First-principles data

Task: estimate the r²SCAN+rVV10 result for the (001) surface of Ba2 Se4 Si1 (P21/m).
Answer: surface energy per unit area 0.47 J/m²

Q: What does r²SCAN with HSE06 band edges give for N vacancy in LiSr2(CN2)Br3 (Fd-3m)?
A: The ZPL for capture of a valence-band hole (initial charge state 0) is 4.23 eV, the Franck–Condon shift for hole capture at charge 0 is 1.27 eV, the average phonon energy for hole capture in charge state 0 is 110 meV, the classical barrier for nonradiative hole capture in charge state 0 is 1.73 eV, the emission peak energy for radiative hole capture in charge state 0 is 2.96 eV and the spectral width of the emission at room temperature (h⁺ capture, initial q = 0) is 0.89 eV.

Task: estimate the DFT-HSE06 result for Ge1 Mg1 O6 Te1 (P-31c).
Answer: ΔEf -1.65 eV atom⁻¹

Task: estimate the r²SCAN+U result for Bi1 Cr1 F8 Na2 (Cmmm).
Answer: mean Bader effective charge QB of Na 0.91 e, mean Bader effective charge QB of Bi 2.26 e, mean Bader effective charge QB of Cr 2.06 e and mean Bader effective charge QB of F -0.77 e

Task: estimate the r²SCAN+rVV10 result for Ti4SnTe8 (R-3m).
Answer: spin contribution to the total magnetic moment with SOC 2.21 μB per formula unit

Task: estimate the DFT-r2SCAN result for Al1 Hf4 In5 (P4/m).
Answer: rms Fermi velocity 4.90 10⁵ m/s, ħω_p,a 3.97 eV, plasma frequency ωp along b 3.97 eV and ωp (E ∥ c) 3.08 eV

Task: estimate the DFT-r2SCAN result for Ag3 La3 Y2 (Immm).
Answer: hyperbolic bandwidth 0.00 eV and absorptive part ε2 of the interband dielectric function averaged from 800 to 2500 nm 35

Q: What does DFT-r2SCAN give for Ru1 Sc1 Zr4 (C2/m)?
A: The stiffness coefficient c46 is -11.1 GPa.

Q: What does DFT-r2SCAN give for neutral silver on the tantalum site in Ag1 Co4 Ta1 (F-43m) (24-atom cell)?
A: The average outward movement of the atoms coordinating the defect site is 0.015 angstrom and the largest displacement magnitude among host-lattice atoms is 0.020 angstrom.

Q: What does r²SCAN+U give for AgMoF6 (P-1)?
A: The mean atomic spin moment of molybdenum including its induced spin density is 1 Bohr magnetons.

Q: What does r²SCAN+rVV10 give for As1 In1 (at 300 K)?
A: The lattice thermal conductivity is 27 W/m·K, the κL (isotopically pure) is 27 W/m·K, the phonon thermal conductivity κph in grains of size 100 nm is 8.2 W/m·K, the lattice contribution to the thermal diffusivity is 19 mm²/s, the isochoric heat capacity Cv is 1.40 MJ/(m³ K) and the heat-capacity-weighted anharmonic linewidth (% of frequency) is 0.97.
Experiment gives it a thermal conductivity of 27.3 W/(m K) (cubic, 300 K).

Q: What does DFT-HSE06 give for Ge1 O3 Sr1 (Pm-3m)?
A: The theoretical E_gap is 2.01 eV.
When Ge1 O3 Sr1 (Pm-3m) is measured, the band gap is 2.7 eV (cubic perovskite).

Task: estimate the r²SCAN+rVV10 result for Np1 Po4 Tb1 (Imm2) (remark: 4f levels left out).
Answer: theoretical E_gap with SO coupling 0.00 eV

Q: What does DFT-PBEsol give for Co1 Ge1 Ru1 Zr1 (F-43m)?
A: The lowest zone-center optical phonon frequency (negative if imaginary) is 177.4 1/cm.

Q: What does HSE06 + SOC give for holes in Hg1 O3 Te1 (P-1)?
A: The S (300 K, doping 1e+18 cm⁻³) is 606 μV/K, the S (300 K, doping 1e+19 cm⁻³) is 409 μV/K, the S (300 K, doping 1e+20 cm⁻³) is 218 μV/K and the S (300 K, doping 1e+21 cm⁻³) is 71 μV/K.

Task: estimate the DFT-PBEsol result for La4 Ru1 Zn3 (Fmmm).
Answer: atomic volume 24.1 Å³/atom